DFT results

compound  space group  system  theory  remark  result  expt.
CaPd6In6  No. 71  -  r2SCAN  -  width of hyperbolic range 0.00 eV; mean interband ε2 from 800 to 2500 nm 37  -
1T-TiSe2  No. 164  holes  r2SCAN + SOC  The undoped crystal's own electrons and holes change the coefficient by 10 μV/K or more up to 10²⁰ per cm³ at 300 K, up to 10²¹ at 600 K and up to 10²¹ at 900 K, and the second set's often at heavier doping and lower temperature too. Those values, of which some even have their sign reversed, hang on the overlap, and on giving electrons and holes the same relaxation time. r2SCAN can close a real gap. HSE06 gives these bands no gap  Seebeck coefficient at 900 K (doping 1e+18 per cm³) -16 μV/K; Seebeck coefficient at 900 K (doping 1e+19 per cm³) -15 μV/K; Seebeck coefficient at 900 K (doping 1e+20 per cm³) -10 μV/K; Seebeck coefficient at 900 K (doping 1e+21 per cm³) 36 μV/K  -
SrCuBi  P63/mmc  -  r2SCAN+rVV10  -  interband ε2 (0.5 eV) 3.2; interband ε2 (0.75 eV) 3.7; interband ε2 (1 eV) 4.8; interband ε2 (1.25 eV) 6.5; interband ε2 (1.5 eV) 5.8; interband ε2 (2 eV) 29  -
SrMg5Au2  Immm  -  r2SCAN  -  elastic constant (C44) 15.6 GPa; elastic constant (C55) 29.3 GPa; elastic constant (C66) 33.3 GPa  -
KTlHfTiTe4  P2/m  double counting: fixed, bands: r2scan, kelvin: 600  r2SCAN+DMFT at 600 K with a fixed double counting  -  magnetic ions' share of the states at the poorer edge of the gap by DMFT, taken as 0 if there is no gap or a wide band sets it 0.00 %  -
low-temperature rhombohedral GaMo4S8  -  -  HSE06  -  calculated band gap 1.00 eV  -
LaRuSiN  P4/nmm  -  r2SCAN  -  colour CIELAB (L*) 66; colour CIELAB (a*) -7; colour CIELAB (b*) 0.00; colour CIELAB (C*) 7  -
Yb3AuIn3Ge2  No. 189  -  r2SCAN  -  states at the Fermi level 0.39 per eV per atom  -
SrSnTeO6  No. 149  Sn_Te center, in the growth environment that most promotes this defect  r2SCAN with HSE06 band edges  further charges may be stable  formation energy with Fermi level at valence band top (charge -1) 5.57 eV; formation energy with Fermi level at valence band top (charge -2) 8.23 eV  -
ZnNiAl4O8  No. 160  -  r2SCAN+U  -  energy above hull 31 meV/atom; density 4.52 g/cm³  -
V2MoO8  No. 35  -1% uniaxial deformation along [001]  HSE06  doubtful: it relaxed to a cell whose proportions differ from the given one's by over 8%  volume 14.1 Å³ per atom  unstrained V2MoO8 (Cmm2): volume 13.18 Å³/atom (diffraction)
BaAl4O7  No. 31  -  r2SCAN  signs depend on the cell's orientation  piezoelectric stress coefficient (e15) 0.15 C/m²; piezoelectric stress coefficient (e24) 0.42 C/m²; piezoelectric stress coefficient (e31) 0.38 C/m²; piezoelectric stress coefficient (e32) 0.26 C/m²; piezoelectric stress coefficient (e33) 1.80 C/m²  -
MgS  No. 216  Li_Mg center  the study of a defect (r2SCAN, against HSE06's band edges, with one trapped carrier's self-interaction removed)  -  defect's formation energy in mid-gap, under the growth that favours it 0.36 eV  -
TaS2 in contact with 3C-SiC(001)  -  -  r2SCAN  -  interface energy 0.58 J/m²  -
TlPbRuCl6  No. 163  -  r2SCAN+rVV10  -  site moments (Ru) 0.72 μB  -
AcBeNpN3  No. 11  -  r2SCAN  -  nearest neighbours (Be–N) 1.68 Å; nearest neighbours (Np–N) 2.28 Å; nearest neighbours (Ac–N) 2.67 Å  -